[DFT (r2SCAN)] ZnSc2O4 (Fd-3m): isochoric heat capacity (50 K) = 13.3 J/(mol K), isochoric heat capacity (100 K) = 46.2 J/(mol K), isochoric heat capacity (200 K) = 104.3 J/(mol K), isochoric heat capacity (298 K) = 134.4 J/(mol K), isochoric heat capacity (600 K) = 163.1 J/(mol K), isochoric heat capacity (1000 K) = 170.1 J/(mol K)
[DFT (r2SCAN)] orthorhombic perovskite calcium zirconium sulfide (CaZrS3): isochoric heat capacity (50 K) = 28.5 J/(mol K), isochoric heat capacity (100 K) = 69.5 J/(mol K), isochoric heat capacity (200 K) = 104.0 J/(mol K), isochoric heat capacity (298 K) = 114.5 J/(mol K), isochoric heat capacity (600 K) = 122.0 J/(mol K), isochoric heat capacity (1000 K) = 123.5 J/(mol K)
[DFT (r2SCAN)] Pt2Ba3O9 (R-3c, #167): isochoric heat capacity (50 K) = 77 J/(mol K), isochoric heat capacity (100 K) = 151 J/(mol K), isochoric heat capacity (200 K) = 242 J/(mol K), isochoric heat capacity (298 K) = 287 J/(mol K), isochoric heat capacity (600 K) = 330 J/(mol K), isochoric heat capacity (1000 K) = 342 J/(mol K)
[r2SCAN+U] NiIrSbO6 (P42nm): isochoric heat capacity (50 K) = 16.2 J/(mol K), isochoric heat capacity (100 K) = 56.7 J/(mol K), isochoric heat capacity (200 K) = 123.3 J/(mol K), isochoric heat capacity (298 K) = 162.0 J/(mol K), isochoric heat capacity (600 K) = 204.3 J/(mol K), isochoric heat capacity (1000 K) = 216.9 J/(mol K)
[r2SCAN+rVV10] TiPb15O17 (Pmm2, #25): isochoric heat capacity (50 K) = 244 J/(mol K), isochoric heat capacity (100 K) = 416 J/(mol K), isochoric heat capacity (200 K) = 627 J/(mol K), isochoric heat capacity (298 K) = 716 J/(mol K), isochoric heat capacity (600 K) = 792 J/(mol K), isochoric heat capacity (1000 K) = 812 J/(mol K)
[r2SCAN+rVV10] HfCs2S3 (Cmcm, #63): isochoric heat capacity (50 K) = 69.6 J/(mol K), isochoric heat capacity (100 K) = 103.2 J/(mol K), isochoric heat capacity (200 K) = 131.4 J/(mol K), isochoric heat capacity (298 K) = 140.4 J/(mol K), isochoric heat capacity (600 K) = 147.0 J/(mol K), isochoric heat capacity (1000 K) = 148.8 J/(mol K)
[r2SCAN+rVV10] NbS2Br2 (C2/m, #12): isochoric heat capacity (50 K) = 33.0 J/(mol K), isochoric heat capacity (100 K) = 69.0 J/(mol K), isochoric heat capacity (200 K) = 100.5 J/(mol K), isochoric heat capacity (298 K) = 112.0 J/(mol K), isochoric heat capacity (600 K) = 121.0 J/(mol K), isochoric heat capacity (1000 K) = 123.5 J/(mol K)
[DFT (r2SCAN)] CrAuS4 (P2/m, #10): isochoric heat capacity (50 K) = 26.4 J/(mol K), isochoric heat capacity (100 K) = 67.2 J/(mol K), isochoric heat capacity (200 K) = 115.2 J/(mol K), isochoric heat capacity (298 K) = 132.0 J/(mol K), isochoric heat capacity (600 K) = 144.6 J/(mol K), isochoric heat capacity (1000 K) = 148.2 J/(mol K)
[DFT (r2SCAN)] ZnAsF7 (Imma, #74): isochoric heat capacity (50 K) = 45.0 J/(mol K), isochoric heat capacity (100 K) = 86.4 J/(mol K), isochoric heat capacity (200 K) = 144.9 J/(mol K), isochoric heat capacity (298 K) = 176.4 J/(mol K), isochoric heat capacity (600 K) = 209.7 J/(mol K), isochoric heat capacity (1000 K) = 218.7 J/(mol K)
[DFT (r2SCAN)] hexagonal niobium disilicide (NbSi2): isochoric heat capacity (50 K) = 4.8 J/(mol K), isochoric heat capacity (100 K) = 26.4 J/(mol K), isochoric heat capacity (200 K) = 54.6 J/(mol K), isochoric heat capacity (298 K) = 64.5 J/(mol K), isochoric heat capacity (600 K) = 72.0 J/(mol K), isochoric heat capacity (1000 K) = 73.8 J/(mol K); vs measured: heat capacity 64.6 J/(mol K) (298.15 K)
[r2SCAN+U] MnLiCs2O4 (Cmc21, #36): isochoric heat capacity (50 K) = 56.8 J/(mol K), isochoric heat capacity (100 K) = 93.6 J/(mol K), isochoric heat capacity (200 K) = 136.8 J/(mol K), isochoric heat capacity (298 K) = 160.0 J/(mol K), isochoric heat capacity (600 K) = 186.4 J/(mol K), isochoric heat capacity (1000 K) = 194.4 J/(mol K)
[DFT (r2SCAN)] GaSc3O6 (Cmc21, #36): isochoric heat capacity (50 K) = 16 J/(mol K), isochoric heat capacity (100 K) = 62 J/(mol K), isochoric heat capacity (200 K) = 144 J/(mol K), isochoric heat capacity (298 K) = 187 J/(mol K), isochoric heat capacity (600 K) = 230 J/(mol K), isochoric heat capacity (1000 K) = 242 J/(mol K)
[DFT (r2SCAN)] BaGe2P2 (P42mc): isochoric heat capacity (50 K) = 38.0 J/(mol K), isochoric heat capacity (100 K) = 73.0 J/(mol K), isochoric heat capacity (200 K) = 104.0 J/(mol K), isochoric heat capacity (298 K) = 114.5 J/(mol K), isochoric heat capacity (600 K) = 122.0 J/(mol K), isochoric heat capacity (1000 K) = 123.5 J/(mol K)
[r2SCAN+rVV10] ordered BaAs0.5P0.5 (Cm, #8): isochoric heat capacity (50 K) = 23.2 J/(mol K), isochoric heat capacity (100 K) = 38.0 J/(mol K), isochoric heat capacity (200 K) = 46.0 J/(mol K), isochoric heat capacity (298 K) = 48.0 J/(mol K), isochoric heat capacity (600 K) = 49.4 J/(mol K), isochoric heat capacity (1000 K) = 49.8 J/(mol K)
[r2SCAN+rVV10] (CH6N3)(BF4) (R3m, #160): isochoric heat capacity (50 K) = 48 J/(mol K), isochoric heat capacity (100 K) = 86 J/(mol K), isochoric heat capacity (200 K) = 138 J/(mol K), isochoric heat capacity (298 K) = 180 J/(mol K), isochoric heat capacity (600 K) = 255 J/(mol K), isochoric heat capacity (1000 K) = 300 J/(mol K)
[r2SCAN+U] VP2O7 (P21, #4): isochoric heat capacity (50 K) = 18 J/(mol K), isochoric heat capacity (100 K) = 54 J/(mol K), isochoric heat capacity (200 K) = 115 J/(mol K), isochoric heat capacity (298 K) = 155 J/(mol K), isochoric heat capacity (600 K) = 212 J/(mol K), isochoric heat capacity (1000 K) = 234 J/(mol K)
[DFT (r2SCAN)] Ca3YAs3 (P213): isochoric heat capacity (50 K) = 52.5 J/(mol K), isochoric heat capacity (100 K) = 117.6 J/(mol K), isochoric heat capacity (200 K) = 156.8 J/(mol K), isochoric heat capacity (298 K) = 165.9 J/(mol K), isochoric heat capacity (600 K) = 172.2 J/(mol K), isochoric heat capacity (1000 K) = 173.6 J/(mol K)
[r2SCAN+rVV10] Sn2Sb2Te5 (P-3m1): isochoric heat capacity (50 K) = 140.4 J/(mol K), isochoric heat capacity (100 K) = 197.1 J/(mol K), isochoric heat capacity (200 K) = 216.9 J/(mol K), isochoric heat capacity (298 K) = 221.4 J/(mol K), isochoric heat capacity (600 K) = 223.2 J/(mol K), isochoric heat capacity (1000 K) = 224.1 J/(mol K)
[DFT (r2SCAN)] NaBa2AgO4 (P4/mmm): isochoric heat capacity (50 K) = 44.0 J/(mol K), isochoric heat capacity (100 K) = 97.6 J/(mol K), isochoric heat capacity (200 K) = 151.2 J/(mol K), isochoric heat capacity (298 K) = 172.8 J/(mol K), isochoric heat capacity (600 K) = 192.0 J/(mol K), isochoric heat capacity (1000 K) = 196.8 J/(mol K)
[DFT (r2SCAN)] CrBeLa3S7 (P63, #173): isochoric heat capacity (50 K) = 65 J/(mol K), isochoric heat capacity (100 K) = 155 J/(mol K), isochoric heat capacity (200 K) = 240 J/(mol K), isochoric heat capacity (298 K) = 269 J/(mol K), isochoric heat capacity (600 K) = 290 J/(mol K), isochoric heat capacity (1000 K) = 296 J/(mol K)
[DFT (r2SCAN)] sodium sulfite (Na2SO3) (P-3, #147): isochoric heat capacity (50 K) = 26.4 J/(mol K), isochoric heat capacity (100 K) = 64.8 J/(mol K), isochoric heat capacity (200 K) = 97.8 J/(mol K), isochoric heat capacity (298 K) = 114.0 J/(mol K), isochoric heat capacity (600 K) = 136.2 J/(mol K), isochoric heat capacity (1000 K) = 144.0 J/(mol K); vs measured: heat capacity 28.7 cal/(mol K) (single crystal, 298 K)
[DFT (r2SCAN)] silica (SiO2) (I-43m, #217): isochoric heat capacity (50 K) = 6.9 J/(mol K), isochoric heat capacity (100 K) = 16.2 J/(mol K), isochoric heat capacity (200 K) = 32.7 J/(mol K), isochoric heat capacity (298 K) = 44.1 J/(mol K), isochoric heat capacity (600 K) = 62.1 J/(mol K), isochoric heat capacity (1000 K) = 69.3 J/(mol K); vs measured: SiO2 (quartz, P3121): heat capacity 43.8 J/(mol K) (273 K)
[r2SCAN+U] Fe4CoZnO8 (F-43m, #216): isochoric heat capacity (50 K) = 28 J/(mol K), isochoric heat capacity (100 K) = 97 J/(mol K), isochoric heat capacity (200 K) = 211 J/(mol K), isochoric heat capacity (298 K) = 270 J/(mol K), isochoric heat capacity (600 K) = 326 J/(mol K), isochoric heat capacity (1000 K) = 340 J/(mol K)
[r2SCAN+rVV10] Sn3TeSe8 (R-3m, #166): isochoric heat capacity (50 K) = 119 J/(mol K), isochoric heat capacity (100 K) = 221 J/(mol K), isochoric heat capacity (200 K) = 276 J/(mol K), isochoric heat capacity (298 K) = 288 J/(mol K), isochoric heat capacity (600 K) = 296 J/(mol K), isochoric heat capacity (1000 K) = 299 J/(mol K)
[r2SCAN+rVV10] YSbS3 (P21/m): isochoric heat capacity (50 K) = 32.0 J/(mol K), isochoric heat capacity (100 K) = 72.5 J/(mol K), isochoric heat capacity (200 K) = 106.0 J/(mol K), isochoric heat capacity (298 K) = 115.5 J/(mol K), isochoric heat capacity (600 K) = 122.5 J/(mol K), isochoric heat capacity (1000 K) = 124.0 J/(mol K)
[DFT (r2SCAN)] alpha-copper pyroarsenate (Cu2As2O7): isochoric heat capacity (50 K) = 41 J/(mol K), isochoric heat capacity (100 K) = 95 J/(mol K), isochoric heat capacity (200 K) = 164 J/(mol K), isochoric heat capacity (298 K) = 202 J/(mol K), isochoric heat capacity (600 K) = 249 J/(mol K), isochoric heat capacity (1000 K) = 264 J/(mol K)
[DFT (r2SCAN)] Ru7IrO16 (Immm): isochoric heat capacity (50 K) = 31 J/(mol K), isochoric heat capacity (100 K) = 127 J/(mol K), isochoric heat capacity (200 K) = 312 J/(mol K), isochoric heat capacity (298 K) = 425 J/(mol K), isochoric heat capacity (600 K) = 545 J/(mol K), isochoric heat capacity (1000 K) = 578 J/(mol K)
[r2SCAN+rVV10] monoclinic MnSb2S4 (C2/m, #12): isochoric heat capacity (50 K) = 53.2 J/(mol K), isochoric heat capacity (100 K) = 107.8 J/(mol K), isochoric heat capacity (200 K) = 150.5 J/(mol K), isochoric heat capacity (298 K) = 163.1 J/(mol K), isochoric heat capacity (600 K) = 171.5 J/(mol K), isochoric heat capacity (1000 K) = 173.6 J/(mol K)
[DFT (r2SCAN)] Cr2SrAs2 (I4/mmm, #139): isochoric heat capacity (50 K) = 41.5 J/(mol K), isochoric heat capacity (100 K) = 82.5 J/(mol K), isochoric heat capacity (200 K) = 110.5 J/(mol K), isochoric heat capacity (298 K) = 118.0 J/(mol K), isochoric heat capacity (600 K) = 123.0 J/(mol K), isochoric heat capacity (1000 K) = 124.0 J/(mol K); vs measured: heat capacity 121 J/(mol K) (300 K, relaxation calorimetry)
[DFT (r2SCAN)] CuRbC2 (P42/mmc, #131): isochoric heat capacity (50 K) = 34.8 J/(mol K), isochoric heat capacity (100 K) = 52.0 J/(mol K), isochoric heat capacity (200 K) = 71.2 J/(mol K), isochoric heat capacity (298 K) = 79.6 J/(mol K), isochoric heat capacity (600 K) = 89.6 J/(mol K), isochoric heat capacity (1000 K) = 94.4 J/(mol K)
[DFT (r2SCAN)] CrGaS3 (C2/c, #15): isochoric heat capacity (50 K) = 20.5 J/(mol K), isochoric heat capacity (100 K) = 55.5 J/(mol K), isochoric heat capacity (200 K) = 95.5 J/(mol K), isochoric heat capacity (298 K) = 109.5 J/(mol K), isochoric heat capacity (600 K) = 120.5 J/(mol K), isochoric heat capacity (1000 K) = 123.0 J/(mol K)
[r2SCAN+U] CoBO3 (R-3c, #167): isochoric heat capacity (50 K) = 2.0 J/(mol K), isochoric heat capacity (100 K) = 14.5 J/(mol K), isochoric heat capacity (200 K) = 47.0 J/(mol K), isochoric heat capacity (298 K) = 70.0 J/(mol K), isochoric heat capacity (600 K) = 102.5 J/(mol K), isochoric heat capacity (1000 K) = 115.5 J/(mol K)